At the r²SCAN level, In₃SbTe₂ in #71 shows a resistivity rise at 300 K of 0.34 % per K, a resistivity at 77 K of 3.7 μΩ cm, a resistivity of 8nm wire along best of three axes at 300 K of 27 μΩ cm, a current weighted mean free path at 300 K of 10 nm, a Drude lifetime at 300 K of 8.5 fs and an electronic thermal conductivity by Wiedemann Franz at 300 K of 41 W/(m K). At the LDA level, Cu₂SnTe₃ in #44 (at 6 GPa) shows a lowest optical phonon at the zone centre (negative if imaginary) of 31.63 cm⁻¹. According to HSE06+SOC, Ca₃Al₂Ge₂ in #71 has a undoped Seebeck coefficient (c, 300 K) of -6 μV/K, a undoped Seebeck coefficient (c, 600 K) of -16 μV/K and a undoped Seebeck coefficient (c, 900 K) of -29 μV/K. At the HSE level, Tl₂PbMnCl₈ in #10 shows a computed band gap of 0.37 eV. According to GGA-PBEsol, K₅AuAs₂ in #166 has a lowest optical phonon at the zone centre (negative if imaginary) of 48.96 cm⁻¹. Measurements on BN (R3m) find an optical gap of 5.95 eV (3-layer polytype, 8 K, micro-photoluminescence). At the HSE level, r-BN shows a computed band gap of 5.39 eV. According to r²SCAN+DMFT at 600 K with a fixed double counting, paramagnetic, Ti₂B₃ in #63 has a paramagnet's gap by DMFT of 0.0 eV, a mass enhancement by DMFT of 1.13, an electronic heat capacity coefficient γ by DMFT, per formula unit of 3.5 mJ/(mol K²), a largest instantaneous local moment along one axis by DMFT of 1.56 μB and a paramagnet's largest lasting local moment along one axis by DMFT of 0.09 μB. At the GGA-PBEsol level, the (101) facet of WPt₅Zn₄ in #123 (8.3 Å film) shows a density of states within about 0.2 eV of the Fermi level of 0.399 states/eV per atom. At the r²SCAN+SOC level, electrons in NbO(PO4) in P4/n shows a highest power factor over relaxation time (300 K) of 17 ×10¹⁰ W/(m K² s), a highest power factor over relaxation time (600 K) of 31 ×10¹⁰ W/(m K² s) and a highest power factor over relaxation time (900 K) of 35 ×10¹⁰ W/(m K² s). At the r²SCAN+rVV10 shifted to the HSE06 gap level, C₈H₆BCl₂N in #2 shows a refractive index at long wavelengths of 1.89, an electronic permittivity of 3.59, a refractive index at 589 nm of 1.98, a birefringence at long wavelengths of 0.416, a birefringence at 589 nm of 0.488 and a Abbe number of 13. At the SevenNet-0 (machine-learned potential) level, Ni₂AgRu₄ in #44 shows a volume of 13.9 Å³ per atom. According to r²SCAN, ordered Ag₃In₀.₂Al₀.₈ in #123 has a states at the Fermi level of 0.28 per eV per atom. According to r²SCAN+SOC, electrons in CsTeF5 in Pnma has a Seebeck coefficient at 300 K (doping 1e+18 per cm³) of -507 μV/K, a Seebeck coefficient at 300 K (doping 1e+19 per cm³) of -311 μV/K and a Seebeck coefficient at 300 K (doping 1e+20 per cm³) of -134 μV/K. At the HSE level, Pt₇Ni in #225 (-2% uniaxial strain along [111]) shows a density of states within about 0.2 eV of the Fermi level of 0.565 states/eV per atom, a spin polarisation near the Fermi level of -7.72 % and a largest spin moment on one atom of 1.520 μB. When ZrB2 (P6/mmm) is measured, the C33 is 436 GPa (hexagonal), the C44 is 247.5 GPa (single crystal, 300 K), the Poisson's ratio is 0.15 (hexagonal) and the Debye temperature is 585 K (calorimetric, low temperature, acoustic modes only convention, low-temperature heat capacity). According to LDA, AlB2-type ZrB₂ has an elastic constant C33 of 487.6 GPa, an elastic constant C44 of 276.6 GPa, a Poisson's ratio (Hill average) of 0.136, a longitudinal speed of sound in a polycrystal of 9.774 km/s, a transverse speed of sound in a polycrystal of 6.344 km/s and an elastic Debye temperature of 964.9 K. According to r²SCAN, Fe₁₄AlSi in #123 has a shear modulus of 68.5 GPa, a Young's modulus of 181 GPa, a Poisson ratio of 0.32, a density of 7.41 g/cm³, a hydrostatic bulk modulus of 171 GPa and a universal anisotropy index of 2.0.